First-principles data

CaBe2Ge2-type GdIr2Si2 by r2SCAN => bulk modulus 191 GPa
ordered Ga0.5Al0.5As (P2/m) by r2SCAN => bulk modulus 68 GPa
BaPtAgIn (R3m) by r2SCAN => bulk modulus 54 GPa
MgScIr4 (F-43m) by r2SCAN => bulk modulus 226 GPa
tetragonal CrB by r2SCAN => bulk modulus 272 GPa [experiment: CrB (Cmcm): bulk modulus 269 GPa (powder, X-ray diffraction under hydrostatic compression)]
VFe2Pd9 (P4/mmm) by r2SCAN => bulk modulus 187 GPa
ScZr2InB (P4/mmm) by r2SCAN => bulk modulus 107 GPa
CoMnN2 (P-4m2) by PBEsol => bulk modulus 284 GPa
TiPdSi (P-6m2) by HSE06 => bulk modulus 179 GPa
SmMn2Ge2 (I4/mmm) by r2SCAN => bulk modulus 84 GPa
CaFe2Si2 (I4/mmm) by r2SCAN => bulk modulus 94 GPa
PrCu3ScTc3O12 (P2/c) by r2SCAN+U+rVV10 => bulk modulus 224 GPa